Computed values

Task: estimate the DFT (r2SCAN) result for YPtCuGa2 in P4/nmm, No. 129 (remark: metallic, and in good metals electrons carry most of the heat).
Answer: bulk-to-shear modulus ratio 4.88, longitudinal speed of sound 4.10 km s⁻¹, shear-wave speed cs 1.65 km s⁻¹, average acoustic velocity 1.86 km s⁻¹, θD 213 K and κ_min 0.60 W/(m K)

Task: estimate the DFT (r2SCAN) result for Ba2Zn4AlGe3 in P-4m2, No. 115 (remark: metallic, and in good metals electrons carry most of the heat).
Answer: bulk-to-shear modulus ratio 1.73, longitudinal speed of sound 4.20 km s⁻¹, shear-wave speed cs 2.40 km s⁻¹, average acoustic velocity 2.67 km s⁻¹, θD 285 K and κ_min 0.65 W/(m K)

Q: What does DFT (r2SCAN) give for LaAu3 in Fm-3m, No. 225 (remark: metallic, and in good metals electrons carry most of the heat)?
A: The bulk-to-shear modulus ratio is 33.9, the longitudinal speed of sound is 2.64 km s⁻¹, the shear-wave speed cs is 0.44 km s⁻¹, the average acoustic velocity is 0.51 km s⁻¹, the θD is 54 K and the κ_min is 0.25 W/(m K).

Q: What does DFT (r2SCAN) give for Ca2NbN3 in C2/c, No. 15?
A: The bulk-to-shear modulus ratio is 2.31, the longitudinal speed of sound is 7.11 km s⁻¹, the shear-wave speed cs is 3.72 km s⁻¹, the average acoustic velocity is 4.17 km s⁻¹, the θD is 499 K and the κ_min is 1.3 W/(m K).

Task: estimate the r²SCAN+U result for LaNiO3 in R-3c (remark: metallic, and in good metals electrons carry most of the heat).
Answer: bulk-to-shear modulus ratio 2.29, longitudinal speed of sound 6.20 km s⁻¹, shear-wave speed cs 3.26 km s⁻¹, average acoustic velocity 3.64 km s⁻¹, θD 482 K and κ_min 1.4 W/(m K)
Experimentally, it has a Debye temperature of 465 K (rhombohedral perovskite, single crystal, calorimetric, specific heat).

Task: estimate the DFT (r2SCAN) result for SmCuPb in P6_3/mmc, No. 194 (remark: metallic, and in good metals electrons carry most of the heat).
Answer: bulk-to-shear modulus ratio 1.67, longitudinal speed of sound 3.65 km s⁻¹, shear-wave speed cs 2.11 km s⁻¹, average acoustic velocity 2.34 km s⁻¹, θD 243 K and κ_min 0.53 W/(m K)

Q: What does DFT (r2SCAN) give for Mg2In6Sn in P-1, No. 2 (remark: metallic, and in good metals electrons carry most of the heat)?
A: The bulk-to-shear modulus ratio is 3.93, the longitudinal speed of sound is 3.06 km s⁻¹, the shear-wave speed cs is 1.33 km s⁻¹, the average acoustic velocity is 1.51 km s⁻¹, the θD is 153 K and the κ_min is 0.37 W/(m K).

Q: What does r²SCAN+rVV10 give for RbBa4P3O in I4/mcm, No. 140?
A: The bulk-to-shear modulus ratio is 1.73, the longitudinal speed of sound is 3.64 km s⁻¹, the shear-wave speed cs is 2.08 km s⁻¹, the average acoustic velocity is 2.31 km s⁻¹, the θD is 222 K and the κ_min is 0.45 W/(m K).

Task: estimate the DFT (r2SCAN) result for Ti2TaPt3 in Imma, No. 74 (remark: metallic, and in good metals electrons carry most of the heat).
Answer: bulk-to-shear modulus ratio 2.13, longitudinal speed of sound 4.90 km s⁻¹, shear-wave speed cs 2.63 km s⁻¹, average acoustic velocity 2.94 km s⁻¹, θD 350 K and κ_min 0.91 W/(m K)

Task: estimate the DFT (r2SCAN) result for CaRuO4 in I4_1/amd, No. 141.
Answer: bulk-to-shear modulus ratio 3.02, longitudinal speed of sound 5.36 km s⁻¹, shear-wave speed cs 2.57 km s⁻¹, average acoustic velocity 2.89 km s⁻¹, θD 351 K and κ_min 0.97 W/(m K)

Q: What does r²SCAN+rVV10 give for (H3O)Cl·H2O in P2_1/c, No. 14?
A: The bulk-to-shear modulus ratio is 2.36, the longitudinal speed of sound is 4.49 km s⁻¹, the shear-wave speed cs is 2.33 km s⁻¹, the average acoustic velocity is 2.61 km s⁻¹, the θD is 368 K and the κ_min is 1.1 W/(m K).

Task: estimate the DFT (r2SCAN) result for La5ZnSn2 in I4/mcm, No. 140 (remark: metallic, and in good metals electrons carry most of the heat).
Answer: bulk-to-shear modulus ratio 2.52, longitudinal speed of sound 3.09 km s⁻¹, shear-wave speed cs 1.58 km s⁻¹, average acoustic velocity 1.77 km s⁻¹, θD 166 K and κ_min 0.35 W/(m K)

Task: estimate the r²SCAN+U result for MnVP2O7 in C2, No. 5.
Answer: bulk-to-shear modulus ratio 2.24, longitudinal speed of sound 7.48 km s⁻¹, shear-wave speed cs 3.96 km s⁻¹, average acoustic velocity 4.42 km s⁻¹, θD 586 K and κ_min 1.7 W/(m K)

Q: What does DFT (r2SCAN) give for Ti4CoAg in P4/mmm, No. 123 (remark: metallic, and in good metals electrons carry most of the heat)?
A: The bulk-to-shear modulus ratio is 2.00, the longitudinal speed of sound is 5.86 km s⁻¹, the shear-wave speed cs is 3.21 km s⁻¹, the average acoustic velocity is 3.58 km s⁻¹, the θD is 425 K and the κ_min is 1.1 W/(m K).

Task: estimate the r²SCAN+rVV10 result for SrSnTe2 in P4/mmm, No. 123.
Answer: bulk-to-shear modulus ratio 1.80, longitudinal speed of sound 3.59 km s⁻¹, shear-wave speed cs 2.03 km s⁻¹, average acoustic velocity 2.26 km s⁻¹, θD 206 K and κ_min 0.40 W/(m K)

Task: estimate the r²SCAN+U result for weberite-type Ag2NiGaF7.
Answer: bulk-to-shear modulus ratio 3.16, longitudinal speed of sound 4.66 km s⁻¹, shear-wave speed cs 2.20 km s⁻¹, average acoustic velocity 2.47 km s⁻¹, θD 313 K and κ_min 0.91 W/(m K)